Simulation summary

| Compound | Symmetry | System | Method | Remark | Result | experiment |
|---|---|---|---|---|---|---|
| Ba3MgSb2O9 | P63/mmc | at 300 K | r2SCAN meta-GGA | - | lattice thermal conductivity κ_L 3.2 W/m·K; monoisotopic lattice thermal conductivity 3.3 W/m·K; κ_ph with boundary scattering for 100 nm grains 2.6 W/m·K; lattice contribution to the thermal diffusivity 1.4 mm²/s; C_V per unit volume 2.33 MJ/(m³ K); heat-capacity-weighted mean anharmonic linewidth relative to frequency (%) 2.2 | - |
| NaFeW2O8 (sodium iron double tungstate) | P2/c | - | r2SCAN+U | - | band gap pressure coefficient 3.2 meV/GPa; calculated ∂E_g/∂(ln V) -0.32 eV; calculated hydrostatic deformation potential of the lowest direct gap (dE/d ln V) -0.29 eV; log-log slope of magnetic moment versus volume 0.05; incompressibility K 97.2 GPa | - |
| Si2N2O | Cmc21 | C on N's site next to interstitial H | HSE06 hybrid DFT | - | pairing energy (energy released on pairing) for p-type limit, E_F = E_v -0.01 eV; pairing energy (energy released on pairing) for E_F = E_v + E_g/2 2.80 eV; pairing energy (energy released on pairing) for neutral defects 4.53 eV | - |
| KTbGeS4 | P21 | - | r2SCAN+rVV10 and r2SCAN | - | Fröhlich coupling constant α for electrons 3.08; polaron binding energy for electrons 92 meV; dimensionless Fröhlich hole–phonon coupling constant 2.71; hole polaron stabilization energy 82 meV; average LO phonon energy 29 meV | - |
| Hg3AsS4Cl | P63mc | - | vdW-DF2 | - | formation energy -0.18 eV atom⁻¹ | - |
| CsAuCaTe2 | Cmme | - | r2SCANh | - | calculated E_gap 2.69 eV | - |
| amorphous Ta0.9Er0.1O2.4 on GaN | - | - | r2SCAN with hybrid band edges | a learned potential made the glass; this method failed a lab check: barrier for electrons; 4f levels left out | conduction band offset (Ta0.9Er0.1O2.4 minus GaN) 1.408 eV | - |
| MoPd7 | I4/mmm | - | r2SCAN meta-GGA | - | 11 component of the elastic stiffness tensor in Voigt notation 273 GPa; 12 component of the elastic stiffness tensor in Voigt notation 164 GPa; 13 component of the elastic stiffness tensor in Voigt notation 164 GPa; 33 component of the elastic stiffness tensor in Voigt notation 262 GPa; 44 component of the elastic stiffness tensor in Voigt notation 96.4 GPa; 66 component of the elastic stiffness tensor in Voigt notation 105 GPa | - |
| Pb2VO2F5 | P-1 | - | r2SCAN meta-GGA | - | r2SCAN band gap before spin-orbit correction 2.80 eV | - |
| anti-CdI2-type Ti2O | P-3m1 | +4.5% shear strain between [0001] and [1-100] | DFT-LDA | - | electronic density of states near the Fermi level (within about 0.2 eV) 0.378 states/eV per atom; mean Fermi velocity ⟨v_F⟩ 3.549 10⁵ m/s; elastic strain energy 7.488 meV atom⁻¹; shear stress component 4.020 GPa | - |
| ω-zirconium | - | single magnesium impurity atom | r2SCAN meta-GGA | it replaces Zr | heat of solution ΔH_sol from the pure element 0.20 eV; enthalpy of dissolution per solute atom at saturation 0.25 eV; volume change -4.6 Å³ per solute atom | - |
| Sn3Ge3Pb4 | R3m | - | N12 | - | electronic density of states near the Fermi level (within about 0.2 eV) 0.190 states/eV per atom | - |
| InSeCl (indium selenide chloride) | Pmmn | - | MS1 | - | median energy of optical excitations 5.522 eV | - |
| LaVO3 | Imma | - | HSE06 hybrid DFT | - | calculated minimum direct band gap 2.72 eV | - |
| Hf2GaC | P63/mmc | (0001) facet, terminated by Ga over Hf | r2SCAN meta-GGA | - | work function φ 4.45 eV | - |
| MgZrAu | P63/mmc | - | r2SCAN meta-GGA | - | electronic DOS at the Fermi energy 0.58 per eV per atom | - |
| TiTa4S8 | P63/mmc | - | r2SCAN meta-GGA | metallic, and in good metals electrons carry most of the heat | B/G ratio 1.24; compressional wave velocity 4.87 km/s; transverse acoustic velocity 3.04 km/s; Debye sound velocity v_D 3.35 km/s; Debye temperature θ_D 378 K; minimum lattice thermal conductivity κ_min 0.88 W/m·K | - |
| Be4Te3O | P-43m | - | SevenNet-0 (machine-learned potential) | - | min. optical phonon freq. at Γ (imag. as negative) 89.41 cm^-1 | - |
| Y2Ti2Co15 | R-3m | - | r2SCAN meta-GGA | - | average volume per atom 13.0 Å^3/atom | - |
| TiSiC2 | P3m1 | -3% uniaxial strain along [0001] | HSE06 hybrid DFT | - | average volume per atom 11.4 Å^3/atom | - |
| MgGeO3 | P21/m | - | HSE06+D3 | - | calculated direct band gap 5.403 eV | MgGeO3 (Pbca): optical gap = 5.68 eV (polycrystal, 295 K, diffuse reflectance) |
| Mg2HfO4 | Fd-3m | electron transport | r2SCAN with spin–orbit coupling | - | S (300 K, doping 1e+18 cm⁻³) -376 μV/K; S (300 K, doping 1e+19 cm⁻³) -188 μV/K; S (300 K, doping 1e+20 cm⁻³) -56 μV/K | - |
| cubic scandium trihydride | - | - | r2SCAN meta-GGA | - | real dielectric function ε_1(633 nm) -1.0; imaginary relative permittivity (2nk) at 633 nm 16 | - |
| MgO | - | F migration by the interstitial mechanism, rock-salt, charge -1 | r2SCAN meta-GGA | this method missed its lab check | migration energy E_m for 3D transport 0.83 eV | - |